r²SCAN predicts that hexagonal TiTaCAs (P-6m2, no. 187) has an energy above hull (E_hull) of 14 meV atom⁻¹, an E_coh of 6.67 eV/atom, a total density of states (TDOS) at E_F of 0.21 per eV per atom, an unrenormalised electronic heat capacity coefficient of 1.96 mJ/(mol K²), a mass density of 9.59 g cm⁻³ and a DFT+SOC formation energy of -0.887 eV/atom.
PBEsol+DMFT predicts that Ti3AsO2 (P-3m1) has an electronic specific heat coefficient of 19.110 mJ/(mol K²).
PBEsol+DMFT gives the (10-10) trigonal molybdenum chromium ruthenium nitride Mo2CrRuN4 surface (P-3m1, no. 164) (9.7 Å slab) an electronic specific heat coefficient of 18.160 mJ/(mol K²).
r²SCAN predicts that B2 nickel monoaluminide (NiAl) has an energy above hull (E_hull) of 0.0 meV atom⁻¹, an E_coh of 4.80 eV/atom, a total density of states (TDOS) at E_F of 0.40 per eV per atom, an unrenormalised electronic heat capacity coefficient of 1.88 mJ/(mol K²) and a mass density of 6.06 g cm⁻³. Measurements on it find a density of 5.9 g/cm³ (B2, approximate).
r²SCAN+rVV10 gives Tl3Sc2PaTe6 (C2/m) an energy above hull (E_hull) of 34 meV atom⁻¹, an E_coh of 4.06 eV/atom, a total density of states (TDOS) at E_F of 0.32 per eV per atom, an unrenormalised electronic heat capacity coefficient of 9.1 mJ/(mol K²), a mass density of 7.24 g cm⁻³ and a DFT+SOC formation energy of -0.909 eV/atom.
r²SCAN gives orthorhombic palladium silicide PdSi2 (Cmce, no. 64) an energy above hull (E_hull) of 222 meV atom⁻¹, an E_coh of 4.60 eV/atom, a total density of states (TDOS) at E_F of 0.33 per eV per atom, an unrenormalised electronic heat capacity coefficient of 2.31 mJ/(mol K²) and a mass density of 5.83 g cm⁻³.
r²SCAN+U gives trigonal sodium manganese chromium fluoride NaMnCrF6 (P321, no. 150) a phonon contribution to the entropy (T = 50 K) of 15.3 J/(mol K), a phonon contribution to the entropy (T = 100 K) of 56.7 J/(mol K), a phonon contribution to the entropy (T = 200 K) of 143.1 J/(mol K), a phonon contribution to the entropy (T = 298 K) of 213.3 J/(mol K), a phonon contribution to the entropy (T = 600 K) of 355.5 J/(mol K) and a phonon contribution to the entropy (T = 1000 K) of 467.1 J/(mol K).
r²SCAN predicts that tetragonal Ti2Fe2IrPtAl2 (P-4m2, no. 115) has an energy above hull (E_hull) of 1 meV atom⁻¹, an E_coh of 5.60 eV/atom, a total density of states (TDOS) at E_F of 0.23 per eV per atom, an unrenormalised electronic heat capacity coefficient of 4.32 mJ/(mol K²), a mass density of 9.93 g cm⁻³ and a DFT+SOC formation energy of -0.762 eV/atom.
r²SCAN, harmonic predicts that monoclinic thallium manganese sulfide TlMn2S4 (P2/m, no. 10) has a ratio of the frequencies just above and just below the lowest phonon gap in r2SCAN (1 for a gapless spectrum) of 1, a phonon zero-point energy computed with the r2SCAN functional of 33.3 meV atom⁻¹ and a r2SCAN vibrational entropy at 298 K of 246.4 J/(mol K).
r²SCAN gives orthorhombic intermetallic CaPdPb (Pnma, no. 62) an energy above hull (E_hull) of 0.0 meV atom⁻¹, an E_coh of 3.70 eV/atom, a total density of states (TDOS) at E_F of 0.43 per eV per atom, an unrenormalised electronic heat capacity coefficient of 3.06 mJ/(mol K²), a mass density of 8.23 g cm⁻³ and a DFT+SOC formation energy of -0.700 eV/atom.
r²SCAN gives tetragonal plutonium rhodium iridium germanide PuRhIrGe2 (I-4m2, no. 119) an energy above hull (E_hull) of 0.0 meV atom⁻¹, an E_coh of 5.51 eV/atom, a total density of states (TDOS) at E_F of 0.52 per eV per atom, an unrenormalised electronic heat capacity coefficient of 6.10 mJ/(mol K²), a mass density of 12.68 g cm⁻³ and a DFT+SOC formation energy of -0.769 eV/atom.
r²SCAN predicts that hexagonal intermetallic Hf3Zr3CrBi2 (P-62m, no. 189) has an E_coh of 5.16 eV/atom, a total density of states (TDOS) at E_F of 0.68 per eV per atom, an unrenormalised electronic heat capacity coefficient of 14.49 mJ/(mol K²), a mass density of 10.53 g cm⁻³ and a DFT+SOC formation energy of -0.232 eV/atom.
r²SCAN predicts that Cu11Sb3 with 1 of 6 Sb atoms replaced by Pb has a volume change on formation from the elements of -10.4 %, an energy of formation ΔE_f of 0.1004 eV/atom and an E_hull (compound itself excluded from the hull) of 0.101 eV/atom.
r²SCAN predicts that orthorhombic Sc2ZrNiCu2In3 (Amm2, no. 38) has an energy above hull (E_hull) of 17 meV atom⁻¹, an E_coh of 4.15 eV/atom, a total density of states (TDOS) at E_F of 0.49 per eV per atom, an unrenormalised electronic heat capacity coefficient of 10.44 mJ/(mol K²) and a mass density of 7.24 g cm⁻³.
r²SCAN+U predicts that rhombohedral BiFeO3 (R3c) has a V(300 K) of 12.66 Å3/atom, a theoretical density at a temperature of 300 K of 8.21 g cm⁻³, a bulk modulus K_0 in the static approximation of 107 GPa, an incompressibility at 0 K of 103 GPa, an incompressibility at room temperature of 99 GPa and a constant-pressure heat capacity at room temperature of 103.5 J/(mol K). Measurements on it find a volume of 12.48 Å³/atom (diffraction), a density of 8.4 g/cm³ and a bulk modulus of 100 GPa (powder, synchrotron XRD in a diamond anvil cell at room temperature).
r²SCAN predicts that tetragonal yttrium cobalt zinc carbide Y2CoZnC (P4/mmm, no. 123) has an energy above hull (E_hull) of 3 meV atom⁻¹, an E_coh of 4.79 eV/atom, a total density of states (TDOS) at E_F of 0.51 per eV per atom, an unrenormalised electronic heat capacity coefficient of 5.95 mJ/(mol K²) and a mass density of 5.78 g cm⁻³.
GGA-PBEsol gives Cu3Au-type Pd3Sn a coefficient of linear expansion at room temperature averaged over the three principal axes of 12.03 ppm/°C, a Gruneisen gamma at room temperature of 2.551, a C_p at room temperature of 98.76 J/(mol K) and an absolute entropy at 298.15 K of 151.20 J/(mol K). In experiments on it, the linear thermal expansion coefficient is 12.8 10⁻⁶/K (293 K).
r²SCAN gives Mg3WO6 (R-3) a constant-volume heat capacity at 50 K of 18 J/(mol K), a constant-volume heat capacity at 100 K of 64 J/(mol K), a constant-volume heat capacity at 200 K of 143 J/(mol K), a constant-volume heat capacity at 298 K of 185 J/(mol K), a constant-volume heat capacity at 600 K of 229 J/(mol K) and a constant-volume heat capacity at 1000 K of 242 J/(mol K).
PBEsol+DMFT predicts that tetragonal intermetallic Pd2Ni (I4/mmm, no. 139) ([001] axis strained by +3%, remaining dimensions unchanged) has an electronic specific heat coefficient of 33.15 mJ/(mol K²).
r²SCAN predicts that tetragonal Ti2FeIr2AgAl2 (P-4m2, no. 115) has an energy above hull (E_hull) of 90 meV atom⁻¹, an E_coh of 5.46 eV/atom, a total density of states (TDOS) at E_F of 0.44 per eV per atom, an unrenormalised electronic heat capacity coefficient of 8.24 mJ/(mol K²), a mass density of 10.09 g cm⁻³ and a DFT+SOC formation energy of -0.660 eV/atom.
PBEsol+DMFT predicts that cubic niobium monosulfide (NbS) (Fm-3m, no. 225) has an electronic specific heat coefficient of 5.166 mJ/(mol K²).
r²SCAN+rVV10 gives hexagonal Rb2Zn2SbAs (P-6m2, no. 187) an energy above hull (E_hull) of 27 meV atom⁻¹, an E_coh of 2.32 eV/atom, a total density of states (TDOS) at E_F of 0.009 per eV per atom, an unrenormalised electronic heat capacity coefficient of 0.12 mJ/(mol K²), a mass density of 4.53 g cm⁻³ and a DFT+SOC formation energy of -0.504 eV/atom.
PET-OMAD-S (machine-learned potential) gives TiNb3 (P4/mmm) a wavenumber of the lowest-lying optical phonon at the Brillouin zone centre (negative if imaginary) of 109.6 cm-1, a coefficient of linear expansion at room temperature averaged over the three principal axes of 9.135 ppm/°C, a Gruneisen gamma at room temperature of 1.565, a C_p at room temperature of 97.28 J/(mol K) and an absolute entropy at 298.15 K of 151.52 J/(mol K).
r²SCAN predicts that tetragonal yttrium palladium silicide YPd2Si2 (I4/mmm, no. 139) has an energy above hull (E_hull) of 0.0 meV atom⁻¹, an E_coh of 5.31 eV/atom, a total density of states (TDOS) at E_F of 0.42 per eV per atom, an unrenormalised electronic heat capacity coefficient of 5.00 mJ/(mol K²) and a mass density of 7.00 g cm⁻³.